Computed values

formula	symmetry	case	theory	remark	result	experiment
Mn6AlSi	P4/mmm	-	r²SCAN	-	absorption of a small sphere in water (400 to 700 nm) 14 μm²/μm³; absorption of a small sphere in water (700 to 1350 nm) 5.0 μm²/μm³	-
Li3TaO4	P2/c	-	r²SCAN	-	rms displacement along one axis at 298 K (Li) 0.123 Å; rms displacement along one axis at 298 K (Ta) 0.064 Å; rms displacement along one axis at 298 K (O) 0.078 Å	-
Pm-3m TlCl(110) on P-4m2 HgCdTe2(100) [zincblende (110)]	-	-	r2SCAN+rVV10 with HSE06 band edges	-	valence offset (film less substrate) -1.34 eV; conduction offset (film less substrate) 0.489 eV	-
In6NP2As3	P3m1	+2% biaxial strain in the (0001) plane	PBEsol	-	lowest optical phonon at the zone centre (negative if imaginary) 28.14 cm⁻¹	-
a-SiO2 with a Re3Fe overlayer	-	-	r2SCAN with HSE06 band edges	a learned potential made the glass; doubtful	hole barrier 4.871 eV	-
VMoIrSi	F-43m	-	r²SCAN	-	formation energy -0.51 eV/atom	-
C7H9NO2Se	P1	+1.2% uniaxial strain along [001]	r2SCAN+D3(BJ)	doubtful: the cell isn't fully relaxed	volume 9.8 Å³/atom	-
2H-GaS	-	vacancy on the Ga sublattice	r2SCAN+rVV10 with HSE06 band edges	-	transition level above valence band (-1/-3) 2.15 eV; transition level below conduction band (-1/-3) 0.25 eV	-
Ba4Lu3HO7I2	I4mm	-	PBEsol ΔSCF, scaled to measurement	-	estimated energy of Ce³⁺'s lowest 4f-5d absorption 2.43 eV	-
SrAuSi3	I4mm	-	AM05	-	longitudinal speed of sound 4.87 km/s; transverse speed of sound 2.65 km/s; Debye temperature 329 K	Debye temperature = 410 K (polycrystal, calorimetric, low-temperature specific heat)
β-WB	Cmcm	-	r²SCAN	-	states at Fermi level with spin-orbit coupling 0.39 per eV per atom; cohesive energy with spin-orbit coupling 7.24 eV/atom	WB (tetragonal, I41/amd): cohesive energy = 7.73 eV per atom (atomization energy from thermochemical data at 298 K)
α-Al2O3	-	complex formed by Zn at the Al position and Ge at the Al position	HSE06	shallow levels aren't counted	highest stable charge 2 e	-